formula & space group & system & functional & remark & formation energy [eV/atom] & expt. \\
\hline
C13H18N2O3 & P21 & - & r²SCAN+rVV10 & - & -0.16 & - \\
cubic WV₄Al & F4̄3m & - & DFT-PBEsol & - & 0.01 & - \\
SrPd2B2C & I4/mmm & - & DFT (r2SCAN) & - & -0.43 & - \\
rhombohedral Ti₄N₃ & R3̄m & - & MACE-MPA-0 (machine-learned potential) & - & -1.60 & - \\
rhombohedral Ge₅SSe₃Te & R3m & - & PET-OMat-S (machine-learned potential) & - & -0.19 & - \\
MgNiPdZn & I-4m2 & - & DFT (r2SCAN) & - & -0.40 & - \\
cubic Nd₂Sn₂O₇ & Fd3̄m & - & r²SCANh & - & -2.80 & formation enthalpy = -3061 kJ/mol (drop solution calorimetry with the oxides' enthalpies) \\
hexagonal Ti₂Mn₃Ru & P6₃/mmc & - & DFT (r2SCAN) & - & -0.23 & - \\
orthorhombic K₂Cd₂F₇ & Cmmm & - & DFT (r2SCAN) & - & -2.39 & - \\
trigonal PtHfS₄ & P3̄m1 & - & r²SCAN+rVV10 & - & -1.13 & - \\
orthorhombic V₅Pd & Cmmm & - & PET-OMAD-S (machine-learned potential) & - & -0.10 & - \\
monoclinic HfTa₂O₇ & Cm & - & r²SCAN+rVV10 & - & -3.29 & - \\
monoclinic ReMo₂S₅Te & Cm & - & rVV10 & - & -0.64 & - \\
orthorhombic YZr₃ & Pmm2 & - & DFT (LDA) & doubtful: it includes the strain energy of another functional's geometry & 0.09 & - \\
hexagonal La₅Ge₃C & P6₃/mcm & - & DFT (r2SCAN) & - & -0.73 & - \\
rhombohedral Hg₄ZnS₃Se₂ & R3m & - & DFT (LDA) & doubtful: it includes the strain energy of another functional's geometry & -0.29 & - \\
orthorhombic Pt₂PdSi & Fmmm & - & LAK & doubtful: it includes the strain energy of another functional's geometry & -0.44 & - \\
monoclinic LaYCu₂S₂Te₂ & Pc & - & r²SCAN+SOC & - & -1.43 & - \\
tetragonal Pb₂CdSeTe₂ & I4/mmm & - & DFT (r2SCAN) & - & -0.49 & - \\
Mg3Pd2Si & C2/m & - & DFT (r2SCAN) & - & -0.45 & - \\
monoclinic Ca₄CoNi₂C₅ & C2/m & - & DFT (r2SCAN) & - & -0.23 & - \\
trigonal LaHfSbO₆ & P312 & - & SevenNet-0 (machine-learned potential) & - & -2.81 & - \\
rhombohedral Y₈PtSe₃S₄ & R3̄m & - & DFT (r2SCAN) & - & -2.06 & - \\
tetragonal Sr₂Pt₄AgBi₃ & P4̄m2 & - & N12 & - & -0.40 & - \\
orthorhombic Sc₃Se₄ & Cmmm & - & DFT (r2SCAN) & - & -1.96 & - \\
alpha-MgAgSb & - & - & DFT (r2SCAN) & - & -0.26 & - \\
monoclinic CsK(OH)I & P2₁/m & - & r²SCAN+rVV10 & - & -1.57 & - \\
tetragonal Mo₂CuRh & P4/mmm & - & PET-MAD-S 1.6 (machine-learned potential) & - & 0.11 & - \\
rhombohedral CdGa₂I₆ & R3 & - & r²SCAN+rVV10 & - & -0.58 & - \\
rock-salt LaN & Fm3̄m & - & r²SCAN0 & - & -1.57 & formation enthalpy = -303.3 kJ/mol (298 K, Barin thermochemical tables) \\
monoclinic K₂PmYO₄ & P2/m & - & DFT (r2SCAN) & - & -2.94 & - \\
trigonal NaCuMnTeSe & P3m1 & 1/1 SL & vdW-DF-C09 & doubtful: it includes the strain energy of another functional's geometry & -0.29 & - \\